First-principles data

GGA-PBEsol run on monoclinic SrCa₅Se₆ (C2/m, monoclinic) finished: bulk elastic modulus = 51 GPa
r²SCAN run on BeTe (F-43m) finished: bulk elastic modulus = 59 GPa [lab value: bulk modulus 66.8 GPa (zinc blende (B3), powder, 300 K)]
r²SCAN run on tetragonal AgPd₃S₄ (P4₂/m, tetragonal) finished: bulk elastic modulus = 101 GPa
r²SCAN run on tetragonal NbVAl₂ (P4/mmm, tetragonal) finished: bulk elastic modulus = 143 GPa
r2SCAN+rVV10 run on TeSe5 (C2) finished: bulk elastic modulus = 22 GPa
PET-MAD-S 1.6 (machine-learned potential) run on rhombohedral RbAlSbH (R3m, rhombohedral) finished: bulk elastic modulus = 28 GPa
GGA-PBEsol run on trigonal La₄IrCu₂Si₃HCl (P3m1, trigonal) finished: bulk elastic modulus = 77 GPa
r²SCAN run on Ti2Zn3 (P4/m) finished: bulk elastic modulus = 109 GPa
r²SCAN run on cubic ordered Mg₀.₂₅Zn₀.₇₅S (P4̄3m, cubic) finished: bulk elastic modulus = 73 GPa
r2SCAN+U run on orthorhombic CrNbO₄ (Pbcn, orthorhombic) finished: bulk elastic modulus = 242 GPa [lab value: CrNbO4 (alloy, P42/mnm): bulk modulus 180 GPa]
r²SCAN run on tetragonal ScZr₃Sn₂ (P4̄m2, tetragonal) finished: bulk elastic modulus = 98 GPa
PET-OMAD-S (machine-learned potential) run on InAl4Sb5 (Imm2) finished: bulk elastic modulus = 50 GPa
r²SCAN run on MgPd4 (I4/m) finished: bulk elastic modulus = 151 GPa
r2SCAN+U run on rhombohedral BaMn(BO₃)₂ (R3̄, rhombohedral) finished: bulk elastic modulus = 116 GPa
r²SCAN run on tetragonal Hf₅Ru₄Zn (P4/mmm, tetragonal) finished: bulk elastic modulus = 186 GPa
r²SCAN run on tetragonal Ta₄Fe₃Ru (P4/mmm, tetragonal) finished: bulk elastic modulus = 226 GPa
PET-MAD-S 1.6 (machine-learned potential) run on monoclinic SnBiTe₃ (P2₁/m, monoclinic) finished: bulk elastic modulus = 26 GPa
r²SCAN run on MoRh2Pt (Amm2) finished: bulk elastic modulus = 292 GPa
r²SCAN run on Sr2Cu3AlGe4 (P-4m2) finished: bulk elastic modulus = 78 GPa
r²SCAN run on Ca3La3Si4 (Amm2) finished: bulk elastic modulus = 54 GPa
r²SCAN run on trigonal Mg₂ZnO₃ (P3̄m1, trigonal) finished: bulk elastic modulus = 175 GPa
PET-OMat-S (machine-learned potential) run on tetragonal Ti₂HfZn (I4/mmm, tetragonal) finished: bulk elastic modulus = 101 GPa
r²SCAN run on monoclinic CaLaCu₂ (P2₁/m, monoclinic) finished: bulk elastic modulus = 43 GPa
r2SCAN+rVV10 run on cubic Ga₄As₃N (P4̄3m, cubic) finished: bulk elastic modulus = 91 GPa